crystal, space group, case, functional, remark, result, observed
CeCoNiSb2, #129, -, SevenNet-l3i5 (machine-learned potential), -, lowest Γ-point phonon frequency excluding acoustic modes (imaginary reported as negative) -49.34 cm-1, -
La2Pt9Al16, Immm, -, DFT-r2SCAN, -, enthalpy of formation -1.1 eV/atom, -
Sr4AlSi3, #25, -, DFT-r2SCAN, -, Im ε_inter at ħω = 3 eV 11; Im ε_inter at ħω = 5 eV 6.4, -
SiO2(100) [P41212]/InGaP2(100) [zincblende (110)], -, -, r²SCAN+rVV10 with HSE06 band edges, -, valence band offset (SiO2 relative to InGaP2) -3.19 eV; conduction band offset (SiO2 relative to InGaP2) 2.58 eV, -
EuCd2As2, #164, -, r²SCAN+rVV10, -, total magnetic moment per atom 1.4 Bohr magnetons per atom, "saturation moment per atom = 1.42 μB (trigonal layered, in a saturating field, 2 K, SQUID magnetisation)"
IrGaGe2, Cmcm, "(110) surface, 7.1 Å film", HSEsol, -, DOS within ~0.2 eV of EF 0.276 states/eV per atom, -
Na5CuF8, #65, -, DFT-r2SCAN, -, total magnetic moment per atom 0.1 Bohr magnetons per atom, -
ordered MgSn0.5Ge0.5N2, #31, interstitial H (H_i), a hydrogen-like model (on r²SCAN's band mass), a hydrogen-like estimate, donor ionization energy 0.03 eV; distance of the deepest charge transition level from the closer band edge 0.03 eV, -
EuPd6Bi, #65, -, DFT-PBEsol, -, ρ 12.23 g/cm^3; average nearest-neighbour interatomic distance 2.858 Å; a-axis lattice constant 5.767 Å; cell length b 17.41 Å; cell length c 8.112 Å; average Eu-site bond length (12 nearest neighbors) 2.893 Å, -
LiNi3AlO5, #12, -, DFT-HSE06, -, enthalpy of formation -2.0 eV/atom, -
Y2Rh5GaB2, #127, -, DFT-r2SCAN, -, EFG tensor eigenvalue Vzz for Y 9.05 ×10²¹ V/m²; quadrupole asymmetry parameter for yttrium 0.65; EFG tensor eigenvalue Vzz for Ga 6.11 ×10²¹ V/m²; quadrupole asymmetry parameter for gallium 0.00; absolute value of the nuclear quadrupole coupling constant of gallium 25.2 MHz; max. NQR freq. (Ga) 12.6 MHz, -
ordered Cd0.25Hg0.5Zn0.25S, #8, -1.5% uniaxial strain along [100], HISS+SOC, -, lowest Γ-point phonon frequency excluding acoustic modes (imaginary reported as negative) 27.98 cm-1, -
ZnNiFe4O8, R3m, -, DFT-HSE06, -, computed E_gap 2.2 eV, "Ni0.5Zn0.5Fe2O4 (alloy, Fd-3m): optical gap = 1.98 eV (ceramic, direct, sintered at 900 C)"
VMo2, #63, -, DFT-r2SCAN, -, EFG tensor eigenvalue Vzz for V 0.12 ×10²¹ V/m²; quadrupole asymmetry parameter for vanadium 0.44; absolute value of the nuclear quadrupole coupling constant of vanadium 0.157 MHz; max. NQR freq. (V) 0.033 MHz, -
Y2ZrGeSe6, #11, no spin, r²SCAN+rVV10, -, mean atomic volume 25 A^3/atom, -
MgFe4Al8, #139, -, DFT-r2SCAN, -, Im ε_inter at ħω = 3 eV 16; Im ε_inter at ħω = 5 eV 12, -